crystal; space group; system; theory; remark; result; experiment
ordered RbBr0.5Cl2.5; P21/m; -; DFT (r2SCAN); -; V/N 31.2 Å³/atom; -
potassium; Im-3m; -; hybrid DFT (HSE06); -; computed band gap Eg 0.00 eV; band gap 0 eV (a metal, no gap)
Sr2PtAu2; C2/m; -; DFT (r2SCAN); -; "plasma frequency ωp 3.32 eV; Fermi-surface rms average of vF 6.01 ×10⁵ m/s; interconnect figure of merit ρλ 28.2 ×10⁻¹⁶ Ω m²; ħω_p,min 2.88 eV; max. plasma freq. 3.78 eV; best-axis ρλ 21.6 ×10⁻¹⁶ Ω m²"; -
TbMnB4; Pbam; -; DFT (r2SCAN); -; K0 191 GPa; -
CsRb2Bi2Cl9; P-3m1; -; r2SCAN shifted to the HSE06 gap with spin–orbit coupling; -; "refractive index extrapolated to infinite wavelength 1.94; high-frequency dielectric constant ε∞ 3.77; refractive index at a wavelength of 589 nm 2.06; birefringence Δn at long wavelengths 0.010; birefringence at 589 nm 0.015; Abbe's number 8.2"; -
Sc2Ni3; Cmce; -; r2SCAN, from the Fermi surface; -; directionally averaged Drude plasma energy 2.63 eV; -
CdZnSn2Sb4; I-4; mobile electrons; r2SCAN with spin–orbit coupling; The undoped crystal's own electrons and holes change the coefficient by 10 μV/K or more up to 10¹⁸ per cm³ at 300 K, up to 10¹⁹ at 600 K and up to 10¹⁹ at 900 K, and the second set's often at heavier doping and lower temperature too. Those values hang on the gap, and on giving electrons and holes the same relaxation time. r2SCAN usually makes a gap too narrow; "maximum PF/τ at 300 K 8.1 ×10¹⁰ W/(m K² s); maximum PF/τ at 600 K 28 ×10¹⁰ W/(m K² s); maximum PF/τ at 900 K 52 ×10¹⁰ W/(m K² s)"; -
palladium selenite; P21/m; mobile electrons; HSE06 with spin–orbit coupling; -; "Seebeck coefficient (1e+18 cm⁻³ doping, 300 K) -571 μV K⁻¹; Seebeck coefficient (1e+19 cm⁻³ doping, 300 K) -374 μV K⁻¹; Seebeck coefficient (1e+20 cm⁻³ doping, 300 K) -191 μV K⁻¹; Seebeck coefficient (1e+21 cm⁻³ doping, 300 K) -88 μV K⁻¹"; -
Si channel with an Al0.8Ta0.2O1.7 dielectric; -; -; dielectric-dependent PBE0; "a learned potential made the glass; this method failed its lab check"; computed band-gap energy of the gate insulator 7.098 eV; -
ZrCoNi4; F-43m; -; DFT (r2SCAN); -; "plasma frequency ωp 3.43 eV; Fermi-surface rms average of vF 3.03 ×10⁵ m/s; interconnect figure of merit ρλ 13.6 ×10⁻¹⁶ Ω m²; degree of spin polarization of the current -25 %"; -
AlSb(110)/Bi2In4S9(001) junction; -; -; r2SCAN+rVV10 with HSE06 band edges; -; valence band discontinuity ΔEv (positive if higher in AlSb) 0.891 eV; -
calcium ferrite-type NaRh2O4; -; -; DFT (r2SCAN); -; DOS at EF 0.18 per eV per atom; -